Q: What does DFT-r2SCAN give for V4Mo3Fe (P4/mmm) (remark: doubtful)?
A: The net magnetic moment μ is 0.06 Bohr magnetons per atom.

Q: What does DFT-r2SCAN give for Li2Cu9NiGa4S16 (Pm) (remark: the magnetic order is undecided)?
A: The net magnetic moment μ is 0.05 Bohr magnetons per atom.

Q: What does r2SCAN+rVV10 give for Bi2Mg10Te7 (Imm2)?
A: The net magnetic moment μ is 0.00 Bohr magnetons per atom.

Q: What does DFT-r2SCAN give for Y6Ag2In (Immm)?
A: The net magnetic moment μ is 0.00 Bohr magnetons per atom.

Task: estimate the r2SCAN+U result for CuNiO2 (C2/m).
Answer: net magnetic moment μ 0.00 Bohr magnetons per atom

Task: estimate the DFT-r2SCAN result for SrCrN2 (I-42d).
Answer: net magnetic moment μ 0.50 Bohr magnetons per atom

Q: What does r2SCAN+rVV10 give for CdSe (P3221)?
A: The net magnetic moment μ is 0.00 Bohr magnetons per atom.

Q: What does DFT-r2SCAN give for Fe6RhIr3 (P2_1/m)?
A: The net magnetic moment μ is 2.29 Bohr magnetons per atom.

Q: What does PBEsol+SOC give for L21 TaCo2Al ([110] axis strained uniaxially by -1.5%)?
A: The net magnetic moment μ is 0.48 Bohr magnetons per atom.
Measurements on unstrained TaCo2Al (Fm-3m) find a saturation moment per atom of 0.375 μB.

Q: What does DFT-r2SCAN give for delafossite LuAgO2 (R-3m)?
A: The net magnetic moment μ is 0.00 Bohr magnetons per atom.

Q: What does DFT (LDA) give for CuMoO4 (C2/c)?
A: The net magnetic moment μ is 0.12 Bohr magnetons per atom.

Task: estimate the DFT-r2SCAN result for CaIr4Zn8 (I4/mmm).
Answer: net magnetic moment μ 0.00 Bohr magnetons per atom

Task: estimate the DFT-r2SCAN result for NaCrHfS4 (P2/m).
Answer: net magnetic moment μ 0.00 Bohr magnetons per atom

Q: What does DFT-r2SCAN give for Y2MnS4 (Fd-3m)?
A: The net magnetic moment μ is 0.00 Bohr magnetons per atom.

Q: What does r2SCAN+rVV10 give for CrRuTe3 (P2/c) (remark: the magnetic order is undecided)?
A: The net magnetic moment μ is 0.60 Bohr magnetons per atom.

Task: estimate the r2SCAN+U result for SrGa2UBr8 (P2/m).
Answer: net magnetic moment μ 0.17 Bohr magnetons per atom